Calculated properties

NbGe2 (Fddd) by PBEsol+DMFT => electronic heat capacity coefficient γ 2.850 mJ/(mol K²) [observed: NbGe2 (P6222): Sommerfeld coefficient = 7.35 mJ/(mol K²) (by heat capacity, on a single crystal)]